Calculated properties

tetragonal BaAu2O4 (100)/wurtz-stannite Cu2HgSiSe4 (110) by r²SCAN+rVV10 with HSE06 band edges -> valence offset (film less substrate) -1.47 eV, conduction offset (film less substrate) 0.49 eV
LaPN2 (C2/c) by HSE06 -> calculated least direct gap 2.58 eV, calculated band gap with spin-orbit coupling 1.82 eV
Ca4Pd2Ag3 (P-3m1) by r2SCAN -> nearest neighbours (Ag–Ag) 2.84 Å, nearest neighbours (Pd–Ag) 2.86 Å, nearest neighbours (Ca–Pd) 2.95 Å, nearest neighbours (Ca–Ag) 3.04 Å
MgAg2GeS4 (I-4) by BEEF-vdW -> volume 23.4 Å³/atom
germanium disulfide (P4_2/nmc), electron trapped by its own lattice distortion by r²SCAN+rVV10 (remark: no self-trapped carrier was found) -> trapping energy 0.00 eV
Sr2Pd3O8 (C2/m) by r2SCAN -> elastic constant (C46) -0.7 GPa
C6H4O4N2·2H2O (P-1) by r²SCAN+rVV10 -> electron density of states mass 3.7 m_e, effective density of conduction states at 300 K 1.8e+20 per cm³, distance to the next conduction band 1.18 eV, hole mass 7.0 m_e, hole density of states mass 8.4 m_e, effective density of valence states at 300 K 6.1e+20 per cm³
Sn2TiO4 (P4_2/mbc), +4.5% biaxial strain parallel to (001) by BLYP -> calculated smallest direct gap 1.348 eV [measured: unstrained Sn2TiO4 (P42/mbc): band gap 1.5 eV (powder, surface photovoltage spectroscopy)]